Simulation summary

Calculations on K₃NpO₄(OH)₂·2H₂O (P2₁/c) with r2SCAN yield an elastic stiffness C11 of 50.1 GPa, an elastic stiffness C12 of 19.0 GPa, an elastic stiffness C13 of 28.1 GPa, an elastic stiffness C22 of 57.6 GPa, an elastic stiffness C23 of 20.4 GPa and an elastic stiffness C33 of 68.4 GPa.
Calculations on C₈H₁₂N₂O₆ (P2₁) with r2SCAN+rVV10 yield an energy above hull (E_hull) of 194 meV atom⁻¹, an atomisation energy per atom of 4.68 eV atom⁻¹ and a density ρ of 1.59 g cm⁻³.
With PBEsol, we obtain for NaGaGeSe₂S₂ (C2) a longitudinal wave velocity of the polycrystalline aggregate of 3.270 km s⁻¹, a vt (polycrystal) of 1.755 km s⁻¹ and a Debye temperature from elastic constants of 198.3 K.
Calculations on NaSb (P21/c) with r2SCAN+rVV10 yield a formation enthalpy of -0.44 eV atom⁻¹. When NaSb (P21/c) is measured, the formation enthalpy is -66.2 kJ/mol (at 298 K).